Simulation summary

monoclinic La2Co2Sn in C2/c, No. 15 was studied in r2SCAN meta-GGA, where its shear modulus equals 30.2 GPa, its Young modulus equals 77.4 GPa, its Poisson ratio (ν) equals 0.28, its density ρ equals 7.42 g cm⁻³, its incompressibility K equals 58.4 GPa and its universal anisotropic index equals 0.12.
Within r2SCAN meta-GGA, orthorhombic magnesium orthogermanate in Pnma, No. 62 is found to have a shear modulus of 74.5 GPa, a Young modulus of 186 GPa, a Poisson ratio (ν) of 0.25, a density ρ of 4.04 g cm⁻³, an incompressibility K of 121 GPa and a universal anisotropic index of 0.29. In experiments on Mg2GeO4 (Pnma), the shear modulus is 72 GPa (olivine, single crystal, 298 K, isotropic average), the density is 4.02 g/cm³ (orthorhombic) and the bulk modulus is 124.6 GPa (powder, synchrotron XRD in a diamond-anvil cell).
Within r2SCAN meta-GGA, hexagonal Dy3BeCrS7 in P63, No. 173 is found to have a shear modulus of 42.9 GPa, a Young modulus of 105 GPa, a Poisson ratio (ν) of 0.22, a density ρ of 5.40 g cm⁻³, an incompressibility K of 62.0 GPa and a universal anisotropic index of 0.06.
Within r2SCAN+U, pseudobrookite ferric titanate is found to have a shear modulus of 72.7 GPa, a Young modulus of 193 GPa, a Poisson ratio (ν) of 0.33, a density ρ of 4.34 g cm⁻³, an incompressibility K of 188 GPa and a universal anisotropic index of 0.46. Measurements on it find a density of 4.39 g/cm³ (pseudobrookite, calculated from unit cell, X-ray).
trigonal CoRhAlGe2 in P3m1, No. 156 was studied in r2SCAN meta-GGA, where its shear modulus equals 58.9 GPa and its Young modulus equals 157 GPa.
Within r2SCAN meta-GGA, tetragonal aluminum fluoride in P4/mbm, No. 127 is found to have a shear modulus of 76.3 GPa, a Young modulus of 189 GPa, a Poisson ratio (ν) of 0.24, a density ρ of 2.94 g cm⁻³, an incompressibility K of 119 GPa and a universal anisotropic index of 0.61. In experiments on AlF3 (R-3c), the density is 3.07 g/cm³ (288 to 298 K) and the bulk modulus is 53.06 GPa (powder, 295 K, diamond-anvil X-ray diffraction).
Within r2SCAN meta-GGA, cubic Ti3Ge in Pm-3n, No. 223 is found to have a shear modulus of 68.2 GPa, a Young modulus of 174 GPa, a Poisson ratio (ν) of 0.27, a density ρ of 5.60 g cm⁻³, an incompressibility K of 128 GPa and a universal anisotropic index of 0.05.
Within r2SCAN+U, triclinic Ta3V5O20 in P1, No. 1 is found to have a shear modulus of 36 GPa and a Young modulus of 90 GPa.
Within r2SCAN meta-GGA, MnCo3 in P4/mmm is found to have a shear modulus of 112 GPa and a Young modulus of 279 GPa.
Within r2SCAN meta-GGA, Tl3Mo15Se19 in P21/m is found to have a shear modulus of 18 GPa and a Young modulus of 47 GPa.
cubic Sr4Ti3TaO12 in Im-3m, No. 229 was studied in r2SCAN+U, where its shear modulus equals 114 GPa, its Young modulus equals 285 GPa, its Poisson ratio (ν) equals 0.24, its density ρ equals 5.85 g cm⁻³, its incompressibility K equals 185 GPa and its universal anisotropic index equals 0.03.
orthorhombic HoMnB4 in Pbam, No. 55 was studied in r2SCAN meta-GGA, where its shear modulus equals 200 GPa, its Young modulus equals 446 GPa, its Poisson ratio (ν) equals 0.12, its density ρ equals 7.62 g cm⁻³, its incompressibility K equals 192 GPa and its universal anisotropic index equals 0.14.